Calculated properties

* TiP-type HfAs [P63/mmc, #194]: r2SCAN + SOC (remark: The undoped crystal's own electrons and holes change the coefficient by 10 μV/K or more up to 10²¹ per cm³ at 300 K, up to 10²¹ at 600 K and up to 10²¹ at 900 K, and the second set's often at heavier doping and lower temperature too. Those values, of which some even have their sign reversed, hang on the overlap, and on giving electrons and holes the same relaxation time. r2SCAN can close a real gap. HSE06 gives these bands no gap) undoped electrical conductivity over relaxation time at 300 K 140 ×10¹⁸ per Ω m s, undoped electrical conductivity over relaxation time at 600 K 150 ×10¹⁸ per Ω m s, undoped electrical conductivity over relaxation time at 900 K 160 ×10¹⁸ per Ω m s
* Ca6La2Mn7CrO24 [P-1]: r2SCAN+U La 5d electron count per atom (filled states) 1.2, La 5d-band center vs. EF (occupied states) -3.80 eV, La 4f electron count per atom (filled states) 0.2, La 4f-band center vs. EF (occupied states) -2.73 eV, Mn 3d electron count per atom (filled states) 4.8, Mn 3d-band center vs. EF (occupied states) -4.77 eV
* Ga5 Ir4 Rh1 [P4/mmm, #123]: r²SCAN Rh–Ga nearest-neighbor distance 2.59 Å, Ir–Ga nearest-neighbor distance 2.61 Å
* Cu1 Mg4 O5 [I4/mmm, #139]: r²SCAN (remark: has imaginary modes) largest imaginary phonon frequency -543 cm⁻¹
* Sr0.35Ba0.65WO4 [I41/a], random alloy: HSE gap from the valence-band maximum to the conduction-band edge at zone-boundary k = (0, 0, 1) 6.27 eV, separation between the VBM and the conduction-band edge close to wave vector (0.36, 0.54, 0) 6.39 eV, separation between the VBM and the conduction-band edge close to wave vector (0.3, 0.06, 1) 6.50 eV
* Br4 Ga1 V1 [C2/m, #12]: r2SCAN+U+rVV10 shifted to the HSE06 gap zero-frequency electronic refractive index 2.21, clamped-ion dielectric permittivity ε(∞) 4.89, n at 589 nm 2.51, long-wavelength birefringence 0.123, birefringence value (Δn) at λ = 589 nm 0.503, threshold energy for direct absorption of 1 per micrometer 1.14 eV
* L12 FePd3 [Pm-3m]: r2SCAN+D3 ΔEf -0.15 eV per atom; vs experiment: formation enthalpy = -63.99 kJ/mol (high-temperature direct synthesis calorimetry)
* Ba2IrCuS4O2 [C2/m]: r²SCAN (remark: doubtful: it includes the strain energy of another functional's geometry) ΔEf -1.23 eV per atom
* MgZn3S4 [P-43m], (210) surface: r2SCAN+rVV10 surface formation energy 0.89 J/m^2
* BaPdZnIn [R3m]: r²SCAN Pd–Zn nearest-neighbor distance 2.62 Å, Zn–In nearest-neighbor distance 2.81 Å, Ba–In nearest-neighbor distance 3.51 Å
* Hf1 K2 Pb1 Te4 [P2/m, #10]: SevenNet-0 (machine-learned potential) K0 23 GPa
* HfZr2BC [C2/c]: GGA-PBEsol (remark: doubtful: it relaxed to a cell whose proportions differ from the given one's by over 8%) DOS within ~0.4 eV of EF 0.547 states/eV per atom, Voigt–Reuss–Hill shear modulus 98.62 GPa, polycrystalline Young's modulus (Hill) 244.1 GPa, highest Γ-point phonon frequency of the simulation cell 600.1 cm⁻¹, mixing enthalpy with respect to Immm HfZr2C2 and Immm HfZr2B2 -0.315 meV/atom, Voigt-Reuss-Hill Poisson ratio ν_VRH 0.237
* wurtzite aluminium nitride, hydrogen interstitial complexed with a nitrogen interstitial: r²SCAN charge-state transition level (+2/+1) referenced to the VBM -0.09 eV, charge-state transition level (+1/0) referenced to the VBM 1.37 eV, charge-state transition level (0/-2) referenced to the VBM 3.77 eV
* Cu1 Eu1 F1 Se1 [P4/nmm, #129]: r²SCAN energy above the convex hull 42 meV/atom, energy of cohesion 4.57 eV per atom, mass density 7.35 g/cm3
* C1 In1 Mn3 [Pm-3m, #221]: r²SCAN mean linear thermal expansivity at 1000 K 11.6 ppm/°C, mean linear thermal expansivity at 1300 K 11.6 ppm/°C
* Ag3 Al5 La2 [Ibam, #72]: r²SCAN CIELAB lightness 77, CIE a* -1, color parameter b* 0.00, C* 1